When wurtzite InN (P6_3mc, hexagonal) is calculated with HSE06, the calculated min. direct gap is 0.71 eV and the mass density is 6.93 g/cm3. Experiment gives it a band gap of 0.7 eV (photoluminescence) and a density of 6.88 g/cm³.

We ran PBEsol on CaTi2O5 (Pmmn, orthorhombic) and found that its calculated min. direct gap is 3.05 eV.

When CsH2PO4 (P2_1, monoclinic) is calculated with HSE06, the calculated min. direct gap is 7.16 eV and the bandgap calculated with spin–orbit coupling (SOC) is 7.07 eV.

We ran HSEsol on Ca21Bi8Br18 (Fm-3m, cubic) and found that its calculated min. direct gap is 2.16 eV, its mass density is 4.07 g/cm3 and its decomposition energy (negative if stable) is 28 meV per atom.

We ran r2SCAN+rVV10 on TlCu2IBr2 (P2_1/m, monoclinic) and found that its calculated min. direct gap is 2.34 eV and its bandgap calculated with spin–orbit coupling (SOC) is 2.06 eV.

We ran r2SCAN+U on Na4NiPoO6 (P-1) and found that its calculated min. direct gap is 1.46 eV and its bandgap calculated with spin–orbit coupling (SOC) is 1.42 eV.

When Ba2MgBr6 (P2_1/c, monoclinic) is calculated with r2SCAN+rVV10, the calculated min. direct gap is 5.21 eV.

When Sr2LaGaSe5 (Cmc21) is calculated with HSE06, the calculated min. direct gap is 1.95 eV and the bandgap calculated with spin–orbit coupling (SOC) is 1.87 eV.

When Cs2MnI4 (P2_1/m, monoclinic) is calculated with r2SCAN+U+rVV10, the calculated min. direct gap is 3.80 eV and the bandgap calculated with spin–orbit coupling (SOC) is 3.57 eV.

When HgMnAl4Se8 (P-4, tetragonal) is calculated with HSE06, the calculated min. direct gap is 2.71 eV and the bandgap calculated with spin–orbit coupling (SOC) is 2.64 eV.

When Ba2SeO5 (Fmm2, orthorhombic) is calculated with HSE06, the calculated min. direct gap is 4.37 eV.

We ran HSE06 on BiMnSe2Br (Pnma, orthorhombic) and found that its calculated min. direct gap is 2.45 eV and its bandgap calculated with spin–orbit coupling (SOC) is 1.60 eV.

We ran r2SCAN+rVV10 on Cs2PdCrS4 (Fddd, orthorhombic) and found that its calculated min. direct gap is 0.43 eV.

When antifluorite Na2S is calculated with r2SCAN, the calculated min. direct gap is 3.13 eV.

We ran HSE06 on WMoTe3Se (P-6m2, hexagonal) and found that its calculated min. direct gap is 0.65 eV, its bandgap calculated with spin–orbit coupling (SOC) is 0.33 eV and its calculated direct band gap with SOC is 0.33 eV.

When Rb3TlOs2O8 (P-3m1, trigonal) is calculated with HSE06, the calculated min. direct gap is 2.36 eV.